Task: estimate the rVV10 result for PbFBr [P4/nmm].
Answer: shear modulus (VRH average) 17.80 GPa, aggregate Young's modulus Y (VRH) 47.49 GPa, ΔE relative to Cmcm -79.57 meV atom⁻¹ and Poisson's ratio (Hill) 0.334

Q: What does r2SCAN+rVV10 give for Fm-3m BaO(100) on I4/mmm K2HgO2(001)?
A: The interface separation energy is 0.816 J m-2, the minimum interfacial distance is 2.66 Å and the potential step due to the interface dipole is 1.44 eV.

Q: What does HSE06 give for free holes in orthorhombic Ru2Ge3?
A: The 300 K Seebeck coefficient when doped to 1e+18 carriers per cubic centimeter is 321 μV K⁻¹, the 300 K Seebeck coefficient when doped to 1e+19 carriers per cubic centimeter is 141 μV K⁻¹ and the 300 K Seebeck coefficient when doped to 1e+20 carriers per cubic centimeter is 43 μV K⁻¹.

Q: What does r2SCAN give for Bi2GeO5 [Pnma]?
A: The average Bader volume of Bi is 19.5 Å^3, the average Bader volume of Ge is 7.4 Å^3 and the average Bader volume of O is 14.6 Å^3.

Q: What does r2SCAN shifted to the HSE06 gap give for Dy2O3 [R-3c]?
A: The ordinary refractive index at 589 nm is 1.97 and the index of refraction along c at a wavelength of 589 nm is 1.92.
In experiments on Dy2O3 (C, Ia-3), the refractive index is 1.974 (at 589 nm). In experiments on Dy2O3 (Ia-3), the refractive index is 1.9757 (single crystal, at 589.3 nm, small-prism refractometry).

Task: estimate the r2SCAN shifted to the HSE06 gap result for Nb1 O8 Sc1 Si2 [I-4m2].
Answer: n_∞ 2.00, high-frequency relative permittivity 4.00, real part of the complex refractive index at 589 nm 2.04, birefringence in the long-wavelength limit 0.070, optical birefringence at 589 nm 0.072 and Abbe number 33

Task: estimate the r2SCAN+rVV10 shifted to the HSE06 gap result for Bi1 Ca3 P1 [R-3c].
Answer: n_∞ 3.11, high-frequency relative permittivity 9.69, real part of the complex refractive index at 589 nm 4.00, birefringence in the long-wavelength limit 0.022, optical birefringence at 589 nm 0.247 and direct-transition absorption onset at α = 1 × 10⁴ cm⁻¹ 1.25 eV

Q: What does r2SCAN give for Ni1 P2 Zr2 [P63/mmc]?
A: The 4d-projected local density of states at the Fermi level per eV per zirconium atom is 0.28, the 3d-projected local density of states at the Fermi level per eV per nickel atom is 0.092 and the 3p-projected local density of states at the Fermi level per eV per phosphorus atom is 0.027.

Task: estimate the r2SCAN result for Al1 B1 Mn1 [C2/m].
Answer: shear modulus μ 133 GPa and Young's modulus of elasticity 305 GPa

Q: What does r2SCAN give for Ir2AuZn3 [Cmmm]?
A: The enthalpy of formation is -0.24 eV/atom.

Q: What does r2SCAN give for Mg2 Nb2 O7 [C2/m]?
A: The enthalpy of formation is -2.93 eV/atom.

Q: What does r2SCAN+rVV10 give for Cd1 In4 P4 S1 [R3m] (evaluated at temperature T = 300 K)?
A: The size of cubic forces relative to harmonic forces in per cent for classical thermal motion is 18, the 100 × τ_4ph⁻¹/τ_total⁻¹ for heat-carrying modes is 25 and the coherences' conductivity κ_C as a percentage of total lattice thermal conductivity is 0.00.

Q: What does r2SCAN give for W5Al [Cmmm]?
A: The average Bader volume of W is 17.3 Å^3 and the average Bader volume of Al is 7.6 Å^3.

Task: estimate the r2SCAN result for BaGa4O7 [Pmn21].
Answer: Ba-projected ⟨ω_ph⟩ 72 cm-1, Ga-projected ⟨ω_ph⟩ 252 cm-1 and O-projected ⟨ω_ph⟩ 458 cm-1

Q: What does r2SCAN give for Au2 Cu1 La3 [Cmmm] (remark: metallic, and in good metals electrons carry most of the heat)?
A: The K/G is 3.16, the compressional wave velocity is 3.16 km s⁻¹, the speed of sound (transverse waves) is 1.49 km s⁻¹, the average sound velocity is 1.68 km s⁻¹, the T_D is 168 K and the minimum lattice thermal conductivity is 0.39 W/(m K).

Task: estimate the r2SCAN+U shifted to the HSE06 gap result for Ba1 F7 Mg1 Ni1 [P21/c].
Answer: n(589 nm) at 11° from the a axis 1.57, n (E ∥ b, λ = 589 nm) 1.61 and principal index of refraction at λ = 589 nm with vibration direction 15° from c 1.67

Task: estimate the r2SCAN+U shifted to the HSE06 gap result for Mn2VSbO6 [P21/c].
Answer: n_∞ 2.04, high-frequency relative permittivity 4.16, real part of the complex refractive index at 589 nm 2.09, birefringence in the long-wavelength limit 0.060, optical birefringence at 589 nm 0.072 and Abbe number 27

Q: What does PET-OMat-S (machine-learned potential) give for Ag4 Mg1 Sn1 [F-43m]?
A: The shear modulus (VRH average) is 23.22 GPa, the aggregate Young's modulus Y (VRH) is 62.77 GPa, the elastic tensor component C11 is 89.77 GPa, the elastic tensor component C12 is 60.64 GPa, the elastic tensor component C44 is 31.75 GPa and the Poisson's ratio (Hill) is 0.351.

Q: What does r2SCAN give for TiCuGa [P63/mmc] (remark: metallic, and in good metals electrons carry most of the heat)?
A: The K/G is 1.63, the compressional wave velocity is 5.93 km s⁻¹, the speed of sound (transverse waves) is 3.44 km s⁻¹, the average sound velocity is 3.82 km s⁻¹, the T_D is 468 K and the minimum lattice thermal conductivity is 1.2 W/(m K).

Task: estimate the r2SCAN shifted to the HSE06 gap result for K4 O5 Pu1 [P-1].
Answer: n_∞ 1.88, high-frequency relative permittivity 3.54, real part of the complex refractive index at 589 nm 2.05, birefringence in the long-wavelength limit 0.203, optical birefringence at 589 nm 0.520 and direct-transition absorption onset at α = 1 × 10⁴ cm⁻¹ 2.37 eV

Q: What does r2SCAN+rVV10 give for Cl2 I1 Tl1 [P63/mmc]?
A: The enthalpy of formation is -0.67 eV/atom.

Task: estimate the HSE06 result for Sb on Te's site in BaPdTeO6 [P312].
Answer: (0/−) acceptor level above the valence band 0.81 eV and (0/−) acceptor level below the conduction band 2.50 eV

Q: What does r2SCAN give for NbMoRhIr [Pmmm]?
A: The reflectivity at 450 nm is 62 %, the reflectivity at 550 nm is 61 %, the reflectivity at 633 nm is 59 % and the reflectivity at 650 nm is 59 %.

Task: estimate the r2SCAN result for Bi1 Na2 S4 Sc1 [P2/m].
Answer: m_h at 7° to [100] 0.39 m_e, m_h* (∥ b) 2.0 m_e and effective mass of holes at 7° to the ab-plane normal 3.9 m_e